With r2SCAN+rVV10, we obtain for triclinic C₅H₁₇N₂NaO₁₁P₂ (P-1, #2) an energy spacing of the two uppermost valence bands of 0.00 eV.
With DFT (r2SCAN), we obtain for monoclinic SrMg₃Zn (P2₁/m, #11) a Vzz at the Sr nucleus of -2.87 ×10²¹ V/m², an EFG asymmetry parameter η at the Sr site of 0.45, a magnitude of the Sr quadrupole coupling constant of 21.2 MHz, a highest pure quadrupole resonance frequency of strontium of 3.48 MHz, a Vzz at the Zn nucleus of -2.92 ×10²¹ V/m² and an EFG asymmetry parameter η at the Zn site of 0.44.
With r2SCAN+U, we obtain for CsRb2CrO4 (I-42m) a Vzz at the Cs nucleus of -10.9 ×10²¹ V/m², an EFG asymmetry parameter η at the Cs site of 0.00, a magnitude of the Cs quadrupole coupling constant of 0.904 MHz, a highest pure quadrupole resonance frequency of cesium of 0.194 MHz, a Vzz at the Rb nucleus of 10.1 ×10²¹ V/m² and an EFG asymmetry parameter η at the Rb site of 0.00.
Calculations on cubic Nb₃Ga₂C (P4₁32, #213) with DFT (r2SCAN) yield an unscreened Drude plasma energy of 2.03 eV, a position of the lowest plasmon resonance of 19.30 eV, a solar absorptance at zero transmittance of 44 %, a fraction of daylight transmitted by a 10-nm-thick film of 19 % and a ⟨ε2^inter⟩ (800–2500 nm) of 37.
With DFT (r2SCAN), we obtain for La3BiO7 (Cmcm) a bulk modulus B of 135 GPa.
Calculations on monoclinic Cu₂HfTeSeS (C2/m, #12) with DFT (r2SCAN) yield a Vzz at the Hf nucleus of 11.6 ×10²¹ V/m², an EFG asymmetry parameter η at the Hf site of 0.44, a magnitude of the Hf quadrupole coupling constant of 948 MHz, a highest pure quadrupole resonance frequency of hafnium of 199 MHz, a Vzz at the Te nucleus of -10.9 ×10²¹ V/m² and an EFG asymmetry parameter η at the Te site of 0.48.
Calculations on a Te-for-Br substitution in trigonal Nb₃SBr₇ (P3m1, #156) (site 3d at 0.83 0.17 0.73, in the growth that favours it most) with r2SCAN+rVV10 with HSE06 band edges yield a defect formation energy E^f for a mid-gap Fermi level of 0.64 eV.
Calculations on monoclinic NaBaBO₃ (C2/m, #12) with hybrid DFT (HSE06) yield an ε∞ of 2.87, an index of refraction (n) of 1.69, a birefringence Δn of 0.049, a R (below Eg) of 0.066 and an electronic polarizability volume of 7.42 Å³ per formula unit.
Calculations on tetragonal digallium triselenide (I4₁md, #109) (+2.4% biaxial strain in the (001) plane) with PBEsol+D3(BJ) yield an E_strained − E_unstrained of 6.780 meV atom⁻¹ and a mean in-plane normal stress in the tension-positive convention of 1.713 GPa.
With DFT (PBEsol), we obtain for trigonal Sn₃Cd₃SSe₅ (P3m1, #156) a formation energy per atom of -0.36 eV per atom.
Calculations on CsS(011) [Immm] on a CaMg₂Sb₂(0001) [P-3m1] substrate with r2SCAN+rVV10 with HSE06 band edges yield a barrier height for holes going from the film to the substrate of -1.22 eV and a barrier height for electrons going from the substrate to the film of 0.31 eV.
Calculations on the tetragonal Hf₂PdN(112) surface (P4/nmm, #129) with DFT (r2SCAN) yield a work function of 3.57 eV.
With DFT (r2SCAN), we obtain for monoclinic Zr₂Ti₃Nb₂ (C2/m, #12) a product of resistivity and electron mean free path along the least favourable axis of 15.6 ×10⁻¹⁶ Ω m² and a spin polarization of the current of -4 %.
Calculations on hexagonal Mg₃IrAl₃Si₂ (P-62m, #189) with DFT (r2SCAN) yield an average Bader charge of Mg of 1.62 e, an average Bader charge of Ir of -4.48 e, an average Bader charge of Al of 1.69 e and an average Bader charge of Si of -2.71 e.
With DFT (r2SCAN), we obtain for trigonal PbCu₂SiS₄ (P3₂21, #154) a m*_DOS (electrons) of 3.2 m_0, a conduction-band effective DOS at 300 K of 1.5e+20 cm^-3, an energy of the next conduction band above the lowest one of 0.00 eV, a mh* of 1.3 m_0, a density of states effective mass of holes of 1.3 m_0 and a Nv at 300 K of 3.6e+19 cm^-3.
Calculations on monoclinic ZrWVN₂ (Cc, #9) with DFT (LDA) yield a DOS within ~0.2 eV of EF of 0.506 states/eV per atom.
With r2SCAN+rVV10, we obtain for amorphous Si-Al-Zn-Ba-O (cation ratio Si:Al:Zn:Ba = 45:23:21:11) (remark: a learned potential made the glass) an electronic contribution to the dielectric constant of 2.63 and a static relative permittivity of 7.66.
With DFT (r2SCAN), we obtain for the monoclinic ordered LiTe₀.₅S₁.₅(001) surface (P2₁/c, #14) (7.7 Å film) a surface electron affinity (EA) of 4.34 eV.
Calculations on hexagonal YAg₂In (P6₃/mmc, #194) with DFT (r2SCAN) yield a D(EF) of 0.57 per eV per atom.
With revTPSS, we obtain for LiMnAs (P4/nmm) (remark: not the ground state) a DOS within ~0.2 eV of EF of 0.466 states/eV per atom, a spin polarisation in the vicinity of the Fermi level of -33.14 % and a maximum local spin moment of 2.960 μ_B. As measured, LiMnAs (tetragonal, antiferromagnetic, P4/nmm) has an ordered moment of 3.72 μB (for Mn, 1.6 K, neutron powder diffraction).
Calculations on monoclinic SrInF₅ (C2/c, #15) with DFT (r2SCAN) yield an αe of 5.12, an electron polaron binding energy Ep of 214 meV, a polaron-renormalized electron effective mass of 2.6 m_0 and an average longitudinal optical (LO) phonon energy of 39 meV.
Calculations on rhombohedral CoPd (R-3m, #166) (at 3 GPa) with DFT (PBEsol) yield a (V − V0)/V0 of -1.334 %.
Calculations on Mn2Al (I4/mmm) (+1% biaxial strain in the (110) plane, other dimensions held) with DFT (r2SCAN) yield a DOS within ~0.2 eV of EF of 0.948 states/eV per atom, an avg. Fermi velocity vF of 2.203 10⁵ m/s, an E_strained − E_unstrained of 3.816 meV atom⁻¹ and a mean in-plane normal stress in the tension-positive convention of 5.124 GPa.
With DFT (r2SCAN), we obtain for trigonal ordered Ba₁.₅Ca₀.₅TcN₃ (P-3m1, #164) an average Bader charge of Ba of 1.48 e, an average Bader charge of Ca of 1.54 e, an average Bader charge of Tc of 1.18 e and an average Bader charge of N of -1.39 e.
With r2SCAN+rVV10, we obtain for Rb2Sr2NpS6 (C2/m) a ΔE to next VB (same spin) of 0.07 eV.
Calculations on rhombohedral Sc₃Co₈Zn (R3m, #160) with DFT (r2SCAN) yield a product of resistivity and electron mean free path along the least favourable axis of 19.5 ×10⁻¹⁶ Ω m² and a spin polarization of the current of 49 %.
With optB88-vdW, we obtain for tetragonal BaPbCl₄ (P4/mmm, #123) an atomic volume of 31.2 Å³/atom.
Calculations on trigonal BiMgIrO₆ (P-31c, #163) with hybrid DFT (HSE06) yield a largest magnitude of the magnetisation integrated over one Ir-centred atomic sphere of 0.95 μ_B.
With r2SCAN+rVV10 with HSE06 band edges, we obtain for Cs on Rb's site in Cs2RbInP2 (Ibam) (in the growth that favours it most) a defect formation energy E^f for a mid-gap Fermi level of 0.05 eV.
Calculations on cubic Cu₆AmO₈Cl (Fm-3m, #225) with r2SCAN+U yield a lightness (L*) of 54, a CIE 1976 a* coordinate of 1, a CIELAB b* (+ yellow, − blue) of -1 and a C*ab of 1.
With DFT (r2SCAN), we obtain for tetragonal MnAl₃ (P4₂/mnm, #136) a real part of the relative permittivity at 633 nm of 15 and an ε″(633 nm) of 20.
Calculations on cubic CoZn (Pm-3m, #221) with DFT (LDA) (remark: without LO-TO splitting) yield a maximum zone-center phonon frequency (no LO-TO splitting) of 281 cm⁻¹.